teepleite (Na2[B(OH)4]Cl) was studied in r2SCAN meta-GGA, where its hydrostatic pressure coefficient of the energy gap equals 116 meV/GPa, its theoretical hydrostatic deformation potential of the gap (dE_g/dlnV) equals -4.30 eV, its theoretical volume deformation potential of the minimum direct band gap equals -4.30 eV and its modulus of hydrostatic compression equals 37.1 GPa.
Holes in Ba3InB9O18 in P63/m was studied in r2SCAN + SOC, where its maximum PF/τ at room temperature equals 8.2 ×10¹⁰ W/(m K² s), its maximum PF/τ at 600 K equals 11 ×10¹⁰ W/(m K² s) and its maximum PF/τ at 900 K equals 13 ×10¹⁰ W/(m K² s).
Within r2SCAN meta-GGA, a random solid solution of Ag0.875Cu0.125GaSe2 in I-42d is found to have an alloy mixing energy E_mix of 4.7 meV/atom, a regular solution parameter Ω of 0.171 eV per shared site, a density of 5.60 g/cc and a deviation from Vegard's law, (V − V_Vegard)/V_Vegard of -0.1 %.
Sr3AsClBr2 in P4/mmm was studied in HSEsol, where its theoretical bandgap energy equals 2.15 eV.
Within r2SCAN meta-GGA, YTiIr2 in Fm-3m is found to have a Curie temperature of 134 K, a mean-field transition temperature TMF of 166 K, a Curie–Weiss θ of 166 K and a bandwidth of spin-wave excitations of 407 meV.
InGaGeS in I212121 was studied in the study of doping limits (r2SCAN, against HSE06's band edges), where its lowest Fermi level attainable by p-type doping, referenced to the VBM equals 0.26 eV and its n-type doping limit below the CBM equals -0.36 eV.
Within r2SCAN meta-GGA, Y2Ga2Te in R-3m is found to have an a-axis resistivity at room temperature of 26 μΩ·cm and a c-axis resistivity at room temperature of 32 μΩ·cm.
Within r2SCAN+rVV10 with HSE06 band edges, Mg on Dy's site in NaDySe2 in R-3m (remark: further charges may be stable) is found to have an E_ZPL (electron capture, initial charge 0) of 2.31 eV.
CaTe in P63/mmc was studied in r2SCAN+rVV10, where its volume equals 39.3 A^3/atom. When CaTe (Fm-3m) is measured, the volume is 31.93 Å³/atom (diffraction).
BaSeS3 in P21/m was studied in r2SCAN+rVV10, where its rigidity modulus equals 10.0 GPa, its E equals 26.9 GPa, its Poisson ratio equals 0.34, its density equals 3.89 g/cc, its modulus of hydrostatic compression equals 25.2 GPa and its universal anisotropy equals 4.8.
SrLuCuSe3 in Cmcm was studied in r2SCAN meta-GGA, where its average LO phonon energy equals 22 meV.
YCuGa3 in I-4m2 was studied in r2SCAN meta-GGA, where its number of electrons in occupied 4p states per Ga atom equals 2.4 and its Ga 4p-band center vs. EF (occupied states) equals -3.62 eV.
Within r2SCAN meta-GGA, ZrCu3 in Pmmn is found to have an avg. Bader charge (Zr) of 1.58 e and an avg. Bader charge (Cu) of -0.53 e.
PdTe2 in P-3m1 was studied in PBEsol + SOC, where its λe-ph equals 0.52, its partial λ of the lowest three phonon branches relative to λ_tot equals 49 %, its superconducting transition temperature equals 1.0 K, its anisotropic Tc equals 1.2 K, its McMillan Tc equals 1.1 K and its Allen–Dynes Tc equals 1.2 K. As measured, it has an electron–phonon coupling constant of 0.59 (polycrystal, by McMillan's formula, McMillan formula with mu* = 0.13) and a superconducting temperature of 1.72 K (by heat capacity, on a single crystal).
Zn2P in Fm-3m was studied in DFT (PBEsol), where its lowest zone-center optical phonon frequency (negative if imaginary) equals 122.2 cm⁻¹.
Within r2SCAN meta-GGA, Si2ON2 in Pbcn is found to have a volume of 11.9 A^3/atom. In the lab, Si2ON2 (Cmc21) shows a volume of 11.76 Å³/atom (diffraction).
2H-SrNiO3 was studied in PET-MAD-S 1.6 (machine-learned potential), where its volume equals 11.9 A^3/atom.
Within r2SCAN+rVV10, χ-WCo3 (-3% isotropic strain within the (0001) plane) is found to have a magnetic moment of 0.43 μB per atom.
Within r2SCAN+rVV10, CoGeTe3 in R-3 (T = 600 K) is found to have an a-axis phonon thermal conductivity κph of 7.1 W/m-K, a lattice contribution to the b-axis thermal conductivity of 7.1 W/m-K and a LTC along the c-axis of 0.82 W/m-K.
Within r2SCAN meta-GGA, LaTa4N6 in Cmcm is found to have a N(EF) with SOC of 0.18 per eV per atom and a binding energy per atom relative to free atoms (SOC included) of 7.04 eV per atom.
BaNiTe2O8 in R-3 (parallel spins) was studied in DFT (PBEsol), where its largest on-site spin moment equals 1.473 μB.
CaPdCuSi2 in I-4m2 was studied in r2SCAN meta-GGA, where its EFG tensor eigenvalue Vzz for Ca equals 0.08 ×10²¹ V/m², its asymmetry parameter of the electric field gradient at Ca equals 0.00, its absolute value of eQV_zz/h at the calcium nucleus equals 0.077 MHz, its highest ν_NQR(Ca) equals 0.017 MHz, its EFG tensor eigenvalue Vzz for Pd equals 1.26 ×10²¹ V/m² and its asymmetry parameter of the electric field gradient at Pd equals 0.00.
Ba2InSbSe5 in Cmc21 (lattice parameters and atomic positions from r2SCAN+rVV10) was studied in HISS, where its theoretical bandgap energy equals 1.72 eV. When it is measured, the band gap is 1.92 eV (powder).
Within r2SCAN+rVV10, TbAgTe2 in P-421m is found to have a NN Ag–Te separation of 2.89 angstrom and a NN Tb–Te separation of 3.02 angstrom.